Calculated properties

cubic cesium strontium chloride in Pm-3m; r2SCAN+rVV10 (remark: without LO-TO splitting); top zone-centre optical mode 258 cm^-1
Na2MgSnTe4 in I-42m; r2SCAN+rVV10 (remark: without LO-TO splitting); top zone-centre optical mode 259 cm^-1
Cd1 S2 Zn1 in P-4m2, biaxial ε∥ = -1.2%, (001) plane; Stillinger-Weber (force field) (remark: without LO-TO splitting); top zone-centre optical mode 456 cm^-1
B1 Be1 Na1 O3 in Cc; r2SCAN+rVV10 (remark: without LO-TO splitting); top zone-centre optical mode 1383 cm^-1
Au1 Cu1 Sn2 in P-3m1; DFT-PBEsol (remark: without LO-TO splitting); top zone-centre optical mode 210 cm^-1
zincblende indium(III) phosphide in F-43m, uniaxial [111] strain of +2%, laterally clamped; DFT (LDA) (remark: without LO-TO splitting); top zone-centre optical mode 303 cm^-1 [experiment: unstrained InP (zinc blende (B3), F-43m): highest zone-centre phonon = 306.9 cm⁻¹ (confocal micro-Raman)]
purple plague (AuAl2); DFT-PBEsol (remark: without LO-TO splitting); top zone-centre optical mode 265 cm^-1
Li1 S2 Sb1 in C2/c; r2SCAN+rVV10 (remark: without LO-TO splitting); top zone-centre optical mode 286 cm^-1
CuBi in P63/mmc, +3.6% uniaxial strain along [1-100], other dimensions held; PET-MAD-S 1.6 (machine-learned potential) (remark: without LO-TO splitting); top zone-centre optical mode 176 cm^-1
niobium phosphide in P-6m2; SevenNet-l3i5 (machine-learned potential) (remark: without LO-TO splitting); top zone-centre optical mode 373 cm^-1 [experiment: NbP (I41md): highest zone-centre phonon = 391 cm⁻¹ (single crystal, Raman at room temperature)]
Ga2 Ir1 Li1 in Fm-3m; PET-OMAD-S (machine-learned potential) (remark: without LO-TO splitting); top zone-centre optical mode 369 cm^-1
beta-tin in I41/amd, biaxial ε∥ = -1.6%, (001) plane; DFT-PBEsol (remark: without LO-TO splitting); top zone-centre optical mode 144 cm^-1 [experiment: unstrained Sn (beta-Sn, body-centred tetragonal, I41/amd): highest zone-centre phonon = 125.1 cm⁻¹ (300 K, Raman scattering)]
Cs1 Hf2 Li1 S5 in C2/m; r2SCAN+rVV10 (remark: without LO-TO splitting); top zone-centre optical mode 366 cm^-1
Hf1 N4 Zr3 in P-6m2; PET-MAD-S 1.6 (machine-learned potential) (remark: without LO-TO splitting); top zone-centre optical mode 638 cm^-1
NaCl-type calcium sulphide, P = 4 GPa; DFT (LDA) (remark: without LO-TO splitting); top zone-centre optical mode 270 cm^-1 [experiment: CaS (Fm-3m) at ambient pressure: highest zone-centre phonon = 229 cm⁻¹ (single crystal, infrared reflection)]
Ga1 In1 N2 in Pna21; DFT-r2SCAN (remark: without LO-TO splitting); top zone-centre optical mode 666 cm^-1
rutile GeO2 in P42/mnm, -1.2% biaxial strain in the (001) plane; rigid-ion Morse (force field) (remark: without LO-TO splitting); top zone-centre optical mode 1001 cm^-1 [experiment: unstrained GeO2 (rutile, P42/mnm): highest zone-centre phonon = 870 cm⁻¹ (single crystal, nonpolarized backscattering Raman)]
Cs2 F4 Mg1 in I4/mmm; DFT-r2SCAN (remark: without LO-TO splitting); top zone-centre optical mode 465 cm^-1
Ga1 I2 Na1 in Cmcm; r2SCAN+rVV10 (remark: without LO-TO splitting); top zone-centre optical mode 166 cm^-1
K2Sn2O3 in I213; DFT-r2SCAN (remark: without LO-TO splitting); top zone-centre optical mode 658 cm^-1
Br1 Cl1 In2 Te2 in Pm; r2SCAN+rVV10 (remark: without LO-TO splitting); top zone-centre optical mode 335 cm^-1
half-Heusler TiNiGe; PET-OMAD-S (machine-learned potential) (remark: without LO-TO splitting); top zone-centre optical mode 286 cm^-1
rock-salt ZrC in Fm-3m, at 12 GPa; DFT-PBEsol (remark: without LO-TO splitting); top zone-centre optical mode 482 cm^-1 [experiment: ZrC (Fm-3m) at ambient pressure: zone-centre TO phonon = 13 THz (zone-centre optical mode, TO and LO not distinguished)]
CaCN2 in R-3m; PET-OMAD-S (machine-learned potential) (remark: without LO-TO splitting); top zone-centre optical mode 2043 cm^-1 [experiment: highest zone-centre phonon = 2031 cm⁻¹ (powder, IR absorption)]
rocksalt scandium monoselenide; DFT-PBEsol (remark: without LO-TO splitting); top zone-centre optical mode 246 cm^-1
Al1 Ge1 P1 in Imm2; DFT-HSE06 (remark: without LO-TO splitting); top zone-centre optical mode 436 cm^-1
KLiTe in P4/nmm; DFT-PBEsol (remark: without LO-TO splitting); top zone-centre optical mode 337 cm^-1
C3 Hf1 Ta2 in I4/mmm; DFT-PBEsol (remark: without LO-TO splitting); top zone-centre optical mode 653 cm^-1
Mo2 Nb1 W1 in Fm-3m; PET-OMAD-S (machine-learned potential) (remark: without LO-TO splitting); top zone-centre optical mode 237 cm^-1
Mg3 O4 Zn1 in R-3m, uniaxial strain ∥ [11-20]: -0.5%; DFT-PBE (remark: without LO-TO splitting); top zone-centre optical mode 632 cm^-1
S6 Sn2 Zr1 in P21/m; DFT-r2SCAN (remark: without LO-TO splitting); top zone-centre optical mode 342 cm^-1
As1 Ba3 Ga3 O14 Si2 in P321; DFT-r2SCAN (remark: without LO-TO splitting); top zone-centre optical mode 1001 cm^-1